Calculated properties

[HSE06 hybrid DFT] RbCrBr₃ (space group #2): sizes of the largest moments within atomic spheres (Cr) = 3.55 μB
[HSE06 hybrid DFT] K₅NaCe₂(SO₄)₆ (space group #12): sizes of the largest moments within atomic spheres (Ce) = 0.96 μB
[HSE06 hybrid DFT] Ag₂F₃ (space group #15): sizes of the largest moments within atomic spheres (Ag) = 0.59 μB, sizes of the largest moments within atomic spheres (F) = 0.10 μB
[HSE06 hybrid DFT] Mg₃CoBr₈ (space group #166): sizes of the largest moments within atomic spheres (Co) = 2.69 μB
[HSE06 hybrid DFT] LaCeF₆ (space group #38): sizes of the largest moments within atomic spheres (Ce) = 0.95 μB
[HSE06 hybrid DFT] Mg6ZnCoO8 (space group P4/mmm): sizes of the largest moments within atomic spheres (Co) = 2.59 μB
[HSE06 hybrid DFT] TiBiH (space group #129): sizes of the largest moments within atomic spheres (Ti) = 0.17 μB
[HSE06 hybrid DFT] Li₃Ni₄SbO₈ (space group #12): sizes of the largest moments within atomic spheres (Ni) = 1.70 μB, sizes of the largest moments within atomic spheres (O) = 0.10 μB
[HSE06 hybrid DFT] VIBr3 (space group Pmn21): sizes of the largest moments within atomic spheres (V) = 1.01 μB
[HSE06 hybrid DFT] AgGeO₃ (space group #51): sizes of the largest moments within atomic spheres (Ag) = 0.52 μB
[HSE06 hybrid DFT] Rb₄Pa₃Si₄O₁₇ (space group #12): sizes of the largest moments within atomic spheres (Pa) = 0.69 μB
[HSE06 hybrid DFT] K₃CaCe₂S₆ (space group #12): sizes of the largest moments within atomic spheres (Ce) = 0.63 μB
[HSE06 hybrid DFT] rhombohedral LaFeO₃ (space group #167): sizes of the largest moments within atomic spheres (Fe) = 3.97 μB; vs experiment: LaFeO3 (orthorhombic perovskite, Pnma): ordered moment = 4.6 μB (for Fe)
[HSE06 hybrid DFT] Cs₂NaYbI₆ (space group #225): sizes of the largest moments within atomic spheres (Yb) = 0.96 μB
[HSE06 hybrid DFT] Zn₂V₃O₈ (space group #12): sizes of the largest moments within atomic spheres (V) = 0.79 μB
[HSE06 hybrid DFT] TiMoN2 (space group P4/mmm): sizes of the largest moments within atomic spheres (Mo) = 1.07 μB
[HSE06 hybrid DFT] Sr₉Cr₅O₁₈ (space group #36): sizes of the largest moments within atomic spheres (Cr) = 2.38 μB
[HSE06 hybrid DFT] Tl₂SrVCl₆ (space group #148): sizes of the largest moments within atomic spheres (V) = 2.49 μB
[HSE06 hybrid DFT] Rb₂N₂Cl (space group #12): sizes of the largest moments within atomic spheres (N) = 0.15 μB
[HSE06 hybrid DFT] FrK₂CrO₄ (space group #121): sizes of the largest moments within atomic spheres (Cr) = 0.78 μB
[HSE06 hybrid DFT] Cu₆ScO₈Cl (space group #225): sizes of the largest moments within atomic spheres (Cu) = 0.72 μB